First-principles data

crystal; space group; system; functional; lattice contribution to the c-axis thermal conductivity at 300 K from Boltzmann transport theory at the r2SCAN level [W/m-K]; measured
rhombohedral LaAlO3; R-3c; temperature: 300; r2SCAN; 11.48; thermal conductivity 0.32 W/(cm K) (single crystal, substrate at superconducting YBCO bolometer operating temperature)
boron oxide; Aea2; temperature: 300; r2SCAN; 66.43; B2O3 (amorphous): thermal conductivity 0.52 W/(m K) (298 K, hot-wire)
MgCd3S4; P-43m; temperature: 300; r2SCAN; 8.94; -
Ge1 Hg2 Te4; I-4; temperature: 300; r2SCAN+rVV10; 0.79; thermal conductivity 1 W/(m K) (polycrystal, 323 K, less the electrons' part)